## NaGe3P3 (Pmc21)
vdW-DF3-opt2 results
cell length a: 3.639 Å
b: 8.326 Å
length of lattice vector c: 10.368 Å
experiment: a = 3.628, b = 8.407, c = 10.332 Å (93 K, diffraction, on the paper's own axes)